Computed values

Fe7Ga [I4/mmm] by r2SCAN, quasi-harmonic to first order, at constant pressure, with the electrons' part, if any → r2SCAN-calculated heat capacity Cp at 300 K 189.6 J/(mol K)
AlSiS [R-3m] by r2SCAN+rVV10, quasi-harmonic to first order, at constant pressure, with the electrons' part, if any (remark: relaxed again to a c axis 7% shorter than its try's) → r2SCAN-calculated heat capacity Cp at 300 K 62.1 J/(mol K)
ThScAu2InSn [P-4m2] by r2SCAN, quasi-harmonic to first order, at constant pressure, with the electrons' part, if any → r2SCAN-calculated heat capacity Cp at 300 K 147.6 J/(mol K)
cadmium thioaluminate (CdAl2S4) [Cmcm] by r2SCAN, quasi-harmonic to first order, at constant pressure, with the electrons' part, if any → r2SCAN-calculated heat capacity Cp at 300 K 151.2 J/(mol K)
Sc3Se4 [C2/m] by r2SCAN, quasi-harmonic to first order, at constant pressure, with the electrons' part, if any → r2SCAN-calculated heat capacity Cp at 300 K 168.7 J/(mol K)
SnV2I6 [P-31m] by r2SCAN+rVV10, quasi-harmonic to first order, at constant pressure, with the electrons' part, if any → r2SCAN-calculated heat capacity Cp at 300 K 222.3 J/(mol K)
Ta2Nb3V2B4C4 [Immm] by r2SCAN, quasi-harmonic to first order, at constant pressure, with the electrons' part, if any → r2SCAN-calculated heat capacity Cp at 300 K 266 J/(mol K)
Y2Cu3Ga5 [Ibam] by r2SCAN, quasi-harmonic to first order, at constant pressure, with the electrons' part, if any → r2SCAN-calculated heat capacity Cp at 300 K 246 J/(mol K)
Rb2ZnBe2Te4 [Ibam] by r2SCAN+rVV10, quasi-harmonic to first order, at constant pressure, with the electrons' part, if any → r2SCAN-calculated heat capacity Cp at 300 K 214.2 J/(mol K)
orthorhombic cobalt ditelluride (CoTe2) [Pnnm] by r2SCAN, quasi-harmonic to first order, at constant pressure, with the electrons' part, if any → r2SCAN-calculated heat capacity Cp at 300 K 73.8 J/(mol K); vs experiment: heat capacity = 75.24 J/(mol K) (298.15 K, adiabatic-shield calorimetry)
Cs2NaIrF6 [Fm-3m] by r2SCAN, quasi-harmonic to first order, at constant pressure, with the electrons' part, if any → r2SCAN-calculated heat capacity Cp at 300 K 231 J/(mol K)
θ-TaN [P-6m2] by r2SCAN, quasi-harmonic to first order, at constant pressure, with the electrons' part, if any → r2SCAN-calculated heat capacity Cp at 300 K 37.4 J/(mol K); vs experiment: TaN (phase not stated): heat capacity = 41 J/(mol K)
Ti2Si2O7 [C2/m] by r2SCAN, quasi-harmonic to first order, at constant pressure, with the electrons' part, if any → r2SCAN-calculated heat capacity Cp at 300 K 183 J/(mol K)
Zr2Ru5SiB2 [P4/mbm] by r2SCAN, quasi-harmonic to first order, at constant pressure, with the electrons' part, if any → r2SCAN-calculated heat capacity Cp at 300 K 221 J/(mol K)
c-boron phosphide (BP) by r2SCAN, quasi-harmonic to first order, at constant pressure, with the electrons' part, if any → r2SCAN-calculated heat capacity Cp at 300 K 29.2 J/(mol K); vs experiment: heat capacity = 29.6 J/(mol K) (300 K)
Sr8CoBi3N3 [P4/mmm] by r2SCAN+rVV10, quasi-harmonic to first order, at constant pressure, with the electrons' part, if any → r2SCAN-calculated heat capacity Cp at 300 K 356 J/(mol K)